Calculated properties

chalcopyrite CGSe by HSE => calculated E_gap 1.38 eV [expt.: band gap = 1.7 eV (chalcopyrite)]
Zr4In2N (space group I41/amd) by r²SCAN => Zr 4d projected DOS at the Fermi level (states/eV per Zr atom) 0.62, In 5s projected DOS at the Fermi level (states/eV per In atom) 0.008, In 5p projected DOS at the Fermi level (states/eV per In atom) 0.12, N 2p projected DOS at the Fermi level (states/eV per N atom) 0.038
BaIn2As2 (space group P2/m), (10-1)-oriented surface, terminated by a half layer of Ba over Ba by r2SCAN+rVV10 => surface energy per unit area 0.88 J/m^2
cubic BaFeO3 (space group Pm-3m), K substituting for Ba, 1 in 8 by GGA-PBEsol (remark: doubtful) => ΔE_sub 4.00 eV
Na4SrGe2Se6 (space group C2) by r2SCAN+rVV10 shifted to the HSE06 gap => refractive index along c* at a wavelength of 589 nm 2.32, refractive index na at 589 nm 2.44, refractive index n along [010] at λ = 589 nm 2.44
TaSbO5 (space group P4/nmm) by r²SCAN => ΔHf -2.13 eV per atom
ordered CdSe0.2Te0.8 (space group R3m) by MVS => calculated E_gap 1.74 eV [expt.: CdSe0.2Te0.8 (alloy, F-43m): band gap = 1.43 eV (photoluminescence)]
CuV6O15 (space group P1) by r2SCAN+U => spontaneous magnetization 0.044 T, spin polarization at the Fermi level 100 %
NbPt2 (space group Immm), +3% strain applied along the [010] axis by r2SCAN+SOC => density of states within about 0.2 eV of the Fermi energy 0.526 states/eV per atom, ⟨vF⟩ 6.276 10⁵ m/s, ΔE vs. the undeformed cell 9.635 meV atom⁻¹, uniaxial stress σ (positive in tension) 6.514 GPa
Mo2ReS4Se2 (space group P3m1) by v2-sregTM => density of states within about 0.2 eV of the Fermi energy 0.302 states/eV per atom
single-layer MoSe2 supported on Bi(01-12) by r2SCAN+rVV10 with HSE06 band edges (remark: this method failed a lab check: a barrier's change between two contacts, against spectra) => φBn 0.531 eV, φBp 1.27 eV
NdHg(100) on top of CdSiAs2(101) by r2SCAN+rVV10 (remark: this method failed a lab check: work of separation) => separation work 2.30 J/m^2